C38-type MnAlGe, +2% equibiaxial strain in (110)
functional: r²SCAN
DOS near E_F (about ±0.2 eV): 0.372 states/eV per atom
spin polarization near E_F: 40.39 %
maximum local spin moment: 2.761 Bohr magnetons
energy relative to the unstrained structure: 9.811 meV per atom
mean biaxial stress (tension positive): 4.840 GPa
expt.: unstrained MnAlGe (P4/nmm): ordered moment = 1.4 μB (powder, for Mn, neutron diffraction)

Na3Ce2YSe6 (space group C2/m, monoclinic)
functional: r2SCAN+rVV10
E above hull: 3 meV per atom
cohesive energy: 4.68 eV atom⁻¹
theoretical density: 4.73 g/cm³